Computed values

With DFT-HSE06, we obtain for Ce₃AmZr₄O₁₄ [R3̄m, no. 166] a sizes of the largest moments within atomic spheres (Am) of 5.42 μB and a sizes of the largest moments within atomic spheres (Ce) of 0.94 μB. Calculations on Zn₂CrO₄ [Imma, no. 74] with DFT-HSE06 yield a sizes of the largest moments within atomic spheres (Cr) of 1.76 μB. Calculations on CaUTaO6 [P-31c] with DFT-HSE06 yield a sizes of the largest moments within atomic spheres (U) of 0.89 μB. With DFT-HSE06, we obtain for K₂TlCrBr₆ [P2₁/c, no. 14] a sizes of the largest moments within atomic spheres (Cr) of 2.95 μB. Calculations on Ba₂AmMoO₆ [C2/m, no. 12] with DFT-HSE06 yield a sizes of the largest moments within atomic spheres (Am) of 5.24 μB and a sizes of the largest moments within atomic spheres (Mo) of 0.54 μB. With DFT-HSE06, we obtain for NiPtCl₆ [P3̄1c, no. 163] a sizes of the largest moments within atomic spheres (Ni) of 1.69 μB. With DFT-HSE06, we obtain for Sr₂MnMoO₆ [I4/m, no. 87] a sizes of the largest moments within atomic spheres (Mn) of 3.34 μB and a sizes of the largest moments within atomic spheres (Mo) of 0.48 μB. As measured, Sr2MnMoO6 (P21/c) has an ordered moment of 4.17 μB (for Mn, 1.8 K, neutron powder diffraction). Calculations on Ba₂TaWO₆ [Fm3̄m, no. 225] with DFT-HSE06 yield a sizes of the largest moments within atomic spheres (W) of 1.31 μB. With DFT-HSE06, we obtain for Na₂U(PO₄)₂ [P3̄, no. 147] a sizes of the largest moments within atomic spheres (U) of 1.71 μB. Calculations on La3UZr2N6 [C2/m] with DFT-HSE06 yield a sizes of the largest moments within atomic spheres (U) of 0.92 μB. With DFT-HSE06, we obtain for Mn₂Fe₃W(PO₄)₆ [R3, no. 146] a sizes of the largest moments within atomic spheres (Mn) of 4.34 μB, a sizes of the largest moments within atomic spheres (Fe) of 4.07 μB and a sizes of the largest moments within atomic spheres (W) of 0.42 μB. With DFT-HSE06, we obtain for PaOS [P4/nmm] a sizes of the largest moments within atomic spheres (Pa) of 0.75 μB. Calculations on perovskite RbCuF₃ [I4/mcm, no. 140] with DFT-HSE06 yield a sizes of the largest moments within atomic spheres (Cu) of 0.81 μB. Calculations on CsMoO(P2O7) [P21/c] with DFT-HSE06 yield a sizes of the largest moments within atomic spheres (Mo) of 0.42 μB. With DFT-HSE06, we obtain for Fe2Ti3Sn(PO4)6 [P1] a sizes of the largest moments within atomic spheres (Fe) of 3.53 μB and a sizes of the largest moments within atomic spheres (Ti) of 0.68 μB. With DFT-HSE06, we obtain for Sr₃Co₂O₅Cl₂ [Imm2, no. 44] a sizes of the largest moments within atomic spheres (Co) of 2.92 μB. Calculations on CsIr(PO₄)₂ [R3̄, no. 148] with DFT-HSE06 yield a sizes of the largest moments within atomic spheres (Ir) of 0.87 μB. Calculations on V₂(OH)₂BrCl [P3m1, no. 156] with DFT-HSE06 yield a sizes of the largest moments within atomic spheres (V) of 2.29 μB. With DFT-HSE06, we obtain for Cu₂MgGaS₄ [I4̄2m, no. 121] a sizes of the largest moments within atomic spheres (Cu) of 0.24 μB. Calculations on Na₂Co₂MnO₆ [C2/m, no. 12] with DFT-HSE06 yield a sizes of the largest moments within atomic spheres (Mn) of 2.67 μB. Calculations on Na₃Yb₂CrO₆ [C2/m, no. 12] with DFT-HSE06 yield a sizes of the largest moments within atomic spheres (Cr) of 2.53 μB and a sizes of the largest moments within atomic spheres (Yb) of 0.98 μB. With DFT-HSE06, we obtain for RbK₂Cu₂Cl₆ [C2/m, no. 12] a sizes of the largest moments within atomic spheres (Cu) of 0.35 μB. Calculations on RbKNbCl₆ [P3̄1c, no. 163] with DFT-HSE06 yield a sizes of the largest moments within atomic spheres (Nb) of 0.65 μB. Calculations on K₃Na₃VBr₈ [R3̄m, no. 166] with DFT-HSE06 yield a sizes of the largest moments within atomic spheres (V) of 2.63 μB. With DFT-HSE06, we obtain for Mg2VO3 [P-3m1] a sizes of the largest moments within atomic spheres (V) of 2.18 μB. Calculations on A-site-ordered perovskite LaCu₃Cr₄O₁₂ with DFT-HSE06 yield a sizes of the largest moments within atomic spheres (Cr) of 2.34 μB. As measured, it has an ordered moment of 1.6 μB (for Cr, 5 K, neutron powder diffraction). Calculations on Ca₂ZnRhO₅ [Cmc2₁, no. 36] with DFT-HSE06 yield a sizes of the largest moments within atomic spheres (Rh) of 0.56 μB. Calculations on Ag₂Cu(NO₃)₄ [P1̄, no. 2] with DFT-HSE06 yield a sizes of the largest moments within atomic spheres (Cu) of 0.75 μB. With DFT-HSE06, we obtain for TiVBr6 [P-31m] a sizes of the largest moments within atomic spheres (V) of 2.35 μB. Calculations on cuprorivaite (CaCuSi₄O₁₀) with DFT-HSE06 yield a sizes of the largest moments within atomic spheres (Cu) of 0.77 μB. Calculations on KNaRuO₄ [P2₁/m, no. 11] with DFT-HSE06 yield a sizes of the largest moments within atomic spheres (Ru) of 0.82 μB and a sizes of the largest moments within atomic spheres (O) of 0.18 μB. With DFT-HSE06, we obtain for RbCuPS4 [I4/mcm] a sizes of the largest moments within atomic spheres (Cu) of 0.46 μB.